First-principles data

When chalcopyrite AgGaS2 (space group I-42d, no. 122) is calculated with GW (G0W0@r2SCAN), the theoretical least direct gap is 2.36 eV, the quasiparticle weight at valence top is 0.76, the quasiparticle weight at conduction bottom is 0.80, the theoretical band gap with spin-orbit coupling is 2.35 eV and the theoretical least direct gap with spin-orbit coupling is 2.35 eV. Measurements on AgGaS2 (I-42d) find a band gap of 2.73 eV (chalcopyrite, 300 K) and a band gap of 2.67 eV (powder, UV-visible diffuse reflectance).
When CuNiTa (space group P-6m2, no. 187) is calculated with DFT-r2SCAN, the theoretical band gap with spin-orbit coupling is 0.00 eV.